DFT results

At the r2SCAN with HSE06 band edges level, W on Nb's site in KLi4NbO5 [P-1] shows a unpaired electrons (charge +1) of 0.00, a unpaired electrons (charge 0) of 1 and a unpaired electrons (charge -1) of 2.

According to r²SCAN, hexagonal MnRuAs [No. 189] has a shear modulus of 74.3 GPa, a Young's modulus of 195 GPa, a Poisson ratio of 0.31, a density of 8.66 g/cm³, a hydrostatic bulk modulus of 171 GPa and a universal anisotropy index of 0.02.

At the r2SCAN+rVV10 level, orthorhombic CsEuBr3 [No. 62] shows a hole mass (along a) of 23 m_e, a hole mass (along b) of 25 m_e and a hole mass (along c) of 27 m_e.

At the r²SCAN level, hexagonal Zr5TiAl3 [No. 193] shows an elastic constant (C11) of 192 GPa, an elastic constant (C12) of 90.4 GPa, an elastic constant (C13) of 48.4 GPa, an elastic constant (C33) of 203 GPa and an elastic constant (C44) of 60.0 GPa.

At the r²SCAN level, monoclinic In2Ga2ZnCuO8 [No. 6] (uniaxially strained by +1% along [010]) shows a net magnetic moment of 0.07 μB/atom.

At the PET-OMAD-S (machine-learned potential) level, orthorhombic CaYSi2 [No. 38] shows a lowest optical phonon at the zone centre (negative if imaginary) of 162.6 cm⁻¹.

At the r2SCAN and HSE06 level, Sr2YCu2GaO7 [Ima2] shows a static dielectric constant of 13.7.

At the r²SCAN level, Zr6Ni16Si7 [Fm-3m] shows a shear modulus of 109 GPa, a Young's modulus of 278 GPa, a Poisson ratio of 0.27, a density of 7.57 g/cm³, a hydrostatic bulk modulus of 205 GPa and a universal anisotropy index of 0.02.

At the HSE06 + SOC level, monoclinic LaAs2 [No. 14] shows a undoped conductivity over relaxation time (best conducting, 300 K) of 0.0025 ×10¹⁸ per Ω m s, a undoped conductivity over relaxation time (best conducting, 600 K) of 0.25 ×10¹⁸ per Ω m s, a undoped conductivity over relaxation time (best conducting, 900 K) of 1.4 ×10¹⁸ per Ω m s, a undoped conductivity over relaxation time (second, 300 K) of 0.0018 ×10¹⁸ per Ω m s, a undoped conductivity over relaxation time (second, 600 K) of 0.18 ×10¹⁸ per Ω m s and a undoped conductivity over relaxation time (second, 900 K) of 1.1 ×10¹⁸ per Ω m s.

According to PBEsol, monoclinic Ga3PAsSb [No. 8] has a formation energy of -0.25 eV/atom.

According to HSE06, rhombohedral Mo2VC2 [No. 166] has a theoretical band gap of 0.00 eV.

At the r²SCAN level, tetragonal La2Cu3AgAs4 [No. 115] shows a bulk modulus of 93 GPa.

According to r2SCAN+rVV10 shifted to the HSE06 gap, Fr2TbAgBr6 [Fm-3m] has an onset of direct absorption at 10 per μm of 5.14 eV, a direct absorption at 589 nm of 0.00 per μm and an efficiency of an ideal solar cell 0.5 μm thick by direct absorption of 0.0 %.

At the revPBE level, monazite-(Nd) (NdPO4) shows a formation energy of -2.79 eV/atom. When it is measured, the formation enthalpy is -1965 kJ/mol (monazite, powder, 298.15 K, high temperature drop solution calorimetry).

According to r2SCAN with HSE06 band edges, v_O in monoclinic GeTa2O6 [No. 9] (site 4a: 0.42 0.42 0.08) has a unpaired electrons (charge +2) of 0.00, a unpaired electrons (charge +1) of 1 and a unpaired electrons (charge 0) of 0.00.

According to r²SCAN, wurtzite SiC (at T = 300 K) has a cubic forces at classical thermal displacements percent of harmonic of 11, a four phonon percent of heat carrying phonons scattering of 1 and a tunnelling percent of conductivity of 0.00.

At the r2SCAN0 level, orthorhombic Ca24Mg7SnO32 [No. 69] shows a net magnetic moment of 0.00 μB/atom.

At the r²SCAN level, Pd5AuCu8 [Amm2] (at 10 GPa) shows a lattice constant a of 3.971 Å, a lattice constant b of 3.973 Å, a lattice constant c of 22.21 Å, a density of 11.72 g/cm³, a mean distance to the nearest neighbour of 2.472 Å and a shortest distance from Cu to its first shell of neighbours of 2.402 Å.

At the PBEsol level, tetragonal MnIr2Co(100) [No. 119] (thickness t = 7.3 Å) (remark: doubtful) shows a net magnetic moment of 0.75 μB/atom.

At the r²SCAN level, Cu_Mg in AlB2-type MgB2 [No. 191] (Cu doping level: 4.17%) shows a lattice constant a of 3.066 Å, a lattice constant c of 3.497 Å, a mean distance from the doped site to its 12 nearest neighbours of 2.478 Å and a change in volume per atom of -0.516 %.

At the r²SCAN level, monoclinic TiV6Mn2 [No. 12] shows a mean interband ε2 from 800 to 2500 nm of 45.

According to r2SCAN+rVV10, amorphous Hf80Zr11Mg9 oxynitride with 35% N (remark: a learned potential made the glass; this method failed its lab check; its conductivities tend to be low) has a Allen-Feldman thermal conductivity at 300 K of 0.822 W/(m K) and a thermal diffusivity at 300 K of 0.331 mm²/s.

At the r²SCAN level, tetragonal GaAlP2 [No. 115] shows a strongest infrared line of 438 cm-1, a strongest infrared line's intensity of 732 km/mol, a total infrared intensity of 1650 km/mol and a highest polar longitudinal frequency of 477 cm-1.

According to PET-OMat-S (machine-learned potential), Ti2Si3 [P63/mmc] has a lowest optical phonon at the zone centre (negative if imaginary) of 114.7 cm⁻¹.

According to CAM-B3LYP, trigonal TiSnPtS6 [No. 156] (+3.6% [1-100]/[11-20] shear strain) (remark: doubtful: the k-points may have missed a band edge, or a crossing of bands) has a theoretical band gap of 3.50 eV.

At the r²SCAN level, V3CrIr4 [Cmmm] shows a formation energy of -0.49 eV/atom.

According to r²SCAN, neutral Sb_In (next to 4 Sb) in trigonal In2Al2AsSb3 [No. 156] (32-atom simulation cell, with respect to the elemental phases) has a formation energy of 1.63 eV.

According to r2SCAN + SOC, orthorhombic Co3Pt [No. 25] has a magnetic hardness parameter of 1.08, a bound on the energy product of 427 kJ/m³ and a spin magnetisation of 1.46 T. In the lab, Co3Pt (phase not stated) shows a saturation magnetisation of 1.382 T (chemically ordered).

At the LDA level, tetragonal ScGaAlN3 [No. 107] (pressure: 5 GPa) shows a volume of 9.3 Å³/atom.

At the HSE06 level, H_O in melt-quenched amorphous Ta28.57O71.43 (at.%) (remark: this method missed its lab check; a learned potential made the glass) shows a standard deviation over sites of the vertical level above valence band (charge 0 to +1) of 0.47 eV.

At the r2SCAN+rVV10 level, tetragonal Tl2SnClF5 [No. 107] shows an energy above hull of 46 meV/atom, a cohesive energy of 3.80 eV/atom, a density of 6.40 g/cm³ and a formation energy with spin-orbit coupling of -2.202 eV/atom.

At the r²SCAN level, Zr5NbC6 [C2/m] shows a states at the Fermi level of 0.18 per eV per atom.